Compound & Space group & Case & Theory & Remark & Computed E_gap [eV] & lab value \\
\hline
Al2Ga3N4P & #160 & +1% (10-10) biaxial strain & PBEsol & - & 0.00 & - \\
Sn2BeMgSb4 & #82 & - & r2SCAN+rVV10 & - & 0.43 & - \\
ScSiS3 & #148 & - & HSE06 & - & 2.06 & - \\
Al3BNP3 & #8 & at p = 6 GPa & SOGGA & - & 0.00 & - \\
BaLaHOF2 & P21/m & - & HSE06 & - & 5.28 & - \\
Pd3Ni3Ti2 & #21 & - & HSE06 & - & 0.00 & - \\
Au2SiS2Se & Imm2 & - & r2SCAN & doubtful: it relaxed to a cell whose proportions differ from the given one's by over 8% & 0.00 & - \\
Os2VNbLi2Ge2 & #115 & - & HSE06 & - & 0.69 & - \\
Sb2S2Te & - & atomically thin sheet, parallel-stacked bilayer, S on top of Te & LDA (VWN) & - & 0.93 & - \\
CuMo4GeC2 & #187 & - & MS-B86bl & - & 0.00 & - \\
ZnGdRbS3 & #63 & - & HSE06 & - & 3.61 & - \\
Mo2AlKO8 & #164 & - & PBEsol & - & 3.96 & - \\
Rh5Y2P2 & #123 & - & PBEsol & - & 0.00 & - \\
CrNaFr2H6 & #164 & - & HSE06 & - & 4.72 & - \\
Al2PtMo & #123 & -2% (001) biaxial strain & HSE06 & - & 0.00 & - \\
CaSr3P3 & #198 & - & r2SCAN+rVV10 & - & 0.00 & - \\
PtTiZrS6 & #156 & - & evGW0@r2SCAN & - & 1.15 & - \\
L12 Pt3Ni & #221 & - & r2SCAN & - & 0.00 & - \\
Nb5Te2 & #139 & - & HISS & - & 0.00 & - \\
PtSnO6C & #31 & - & r2SCAN+rVV10 & - & 0.44 & - \\
ZrTiS2Se2 & P2/m & - & HSE06+D3(BJ) & - & 0.45 & - \\
Ca2CuO3 & Immm & - & r2SCAN+D3 & - & 1.14 & band gap = 1.7 eV (electron spectroscopy) \\
ordered LuTa0.5Nb0.5Se4 & #5 & - & HSE06 & - & 0.36 & - \\
B0.967Mn0.033N & #194 & chemically disordered alloy & HSE06 & The cell didn't keep the structure that is given, since its atoms moved up to 1.1 Å from their sites, so its values are those of a distorted form & 1.84 & - \\
SrIrV2O8 & P-3m1 & - & HSE06 & - & 0.95 & - \\
Bi2O5Te & #15 & - & HSE06 & - & 3.21 & Bi2O5Te (Aem2): band gap = 3.21 eV \\
Mn2As3 & #12 & - & r2SCAN & - & 0.00 & - \\
H2HgNCl & #51 & +1% axial strain along [010] at fixed cross-section & DD-r2SCANH & - & 4.99 & - \\
ordered Be2ZnSe2.5Te0.5 & #156 & - & HSE06 & - & 2.87 & - \\
V2Mo2O11 & Pmmn & - & r2SCAN & - & 0.98 & - \\
Ru6ZnSi & P4/mmm & on the lattice of Fe6ZnSi & HISS & - & 0.00 & - \\
K4Na2AsBi & #187 & - & GAM & - & 0.00 & - \\